DFT results

Within PBEsol, B6O in R-3m is found to have a volume of 7.3 Å³/atom. When it is measured, the volume is 7.37 Å³/atom (diffraction). Within r²SCAN, a neutral Pb monovacancy (V_Pb) in Th3Au3Pb4 in I-43d (Pb-rich) (remark: ends as Au on Pb's site beside a vacancy of Au) is found to have a unrelaxed formation energy of 1.89 eV. Within r²SCAN, Y2GeSi in P21/m is found to have a plasma frequency of 3.71 eV, a rms Fermi velocity of 5.06 ×10⁵ m/s, a resistivity times mean free path of 18.6 ×10⁻¹⁶ Ω m², a lowest plasma frequency of 1.85 eV, a highest plasma frequency of 5.52 eV and a resistivity times mean free path along best axis of 8.30 ×10⁻¹⁶ Ω m². Within LDA, ZrTi6Sn4 in R-3m (-2% biaxial strain in the (0001) plane) is found to have a theoretical band gap of 0.00 eV. Within SCAN, ZnCdV2O7 in C2 (remark: doubtful) is found to have a hole mass (harmonic mean over directions) of 2.496 m_e. a cesium(110)/hexagonal gallium nitride (11-20) junction was studied in r²SCAN+rVV10, where its shortest distance across equals 2.91 Å and its interface dipole equals -1.74 eV. Na2Zn2O3 in P43212 (at 300 K) was studied in r²SCAN, where its lattice thermal conductivity equals 3.7 W/(m K), its isotopically pure lattice thermal conductivity equals 3.7 W/(m K), its lattice thermal conductivity in 100 nm grains equals 2.7 W/(m K), its lattice thermal diffusivity equals 1.3 mm²/s, its isochoric heat capacity equals 2.77 MJ/(m³ K) and its heat capacity weighted anharmonic linewidth percent of frequency equals 3.5. Ra2LaAg5S6 in C2/m was studied in r²SCAN+rVV10, where its electrons per atom (filled shells, Ag 4d) equals 9.8, its band centre from the valence band top (filled shells, Ag 4d) equals -3.61 eV, its electrons per atom (filled shells, La 5d) equals 1.9, its electrons per atom (filled shells, La 4f) equals 0.2, its band centre from the valence band top (filled shells, La 4f) equals -1.53 eV and its electrons per atom (filled shells, S 3p) equals 5.1. Within PBE0, C replacing O (C_O) in β-Ga2O3 in C2/m is found to have a transition level above valence band (+4/0) of 2.68 eV, a transition level above valence band (0/-1) of 4.07 eV and a transition level above valence band (-1/-2) of 4.36 eV. NbPt in P4/mmm (on the lattice of NbRh) was studied in PBEsol, where its lowest optical phonon at the zone centre (negative if imaginary) equals 167.7 cm⁻¹. MgNi in Pm-3m was studied in r²SCAN, where its nearest neighbours (Mg–Ni) equals 2.61 Å. Within HSE06, C14H20CuN4O12Zn in P-1 is found to have a theoretical least direct gap of 2.67 eV. Within r²SCAN, WCrMn in Imma is found to have an energy of formation of 0.20 eV/atom. Within r²SCAN, YAu2Al in Fm-3m (on the lattice of YAu2In) is found to have a lowest optical phonon at the zone centre (negative if imaginary) of 50.42 cm⁻¹. Within r²SCAN+rVV10, zinc selenide (110)/AlInP2(112) [zincblende (110)], coincidence cell 2 (remark: not checked against measurements) is found to have a valence offset (film less substrate) of -0.21 eV and a conduction offset (film less substrate) of -0.24 eV. Sc3Mg2Pd3 in Immm was studied in r²SCAN, where its states at the Fermi level equals 0.52 per eV per atom. Within TM, KCaClBr2 in Cmcm is found to have a hole mass (harmonic mean over directions) of 1.385 m_e. Sc5IrAu4 in P4/mmm was studied in r²SCAN, where its volume equals 18.8 Å³/atom. Within r²SCAN+rVV10, Ca3SbO(211) in Pm-3m is found to have a surface energy of 0.50 J/m2. Within HSE06+SOC, holes in Y3Rh9Sn3Si2 in P-62m is found to have a Seebeck coefficient at 900 K (doping 1e+18 per cm³) of -12 μV/K, a Seebeck coefficient at 900 K (doping 1e+19 per cm³) of -12 μV/K, a Seebeck coefficient at 900 K (doping 1e+20 per cm³) of -10 μV/K and a Seebeck coefficient at 900 K (doping 1e+21 per cm³) of 6 μV/K. Within r²SCAN, CaCu5-type SrPt5(10-10) (outermost layer Pt, subsurface 2 Pt) is found to have a work function of 5.68 eV. Within HSE06, Mg on Al's site in α-Al2O3 in R-3c (remark: further charges may be stable) is found to have a zero phonon line (electron capture at charge 0) of 7.38 eV, a relaxation energy (electron capture at charge 0) of 1.39 eV, a mean phonon energy (electron capture at charge 0) of 76 meV, a lower bound on the Huang Rhys factor (electron capture at charge 0) of 18.4, a classical barrier to nonradiative capture (electron capture at charge 0) of 6.43 eV and an emission peak if radiative (electron capture at charge 0) of 5.98 eV. Within r²SCAN, Cs2RbFe(CN)6 in P21/c is found to have a mean electron mass of 31.00 m_e. Within r²SCAN, Zn2GaPN4 in I-4 (remark: signs depend on the cell's orientation) is found to have a piezoelectric strain coefficient (d14) of 3.4 pC/N, a piezoelectric strain coefficient (d15) of -0.3 pC/N, a piezoelectric strain coefficient (d31) of -0.5 pC/N and a piezoelectric strain coefficient (d36) of 2.8 pC/N.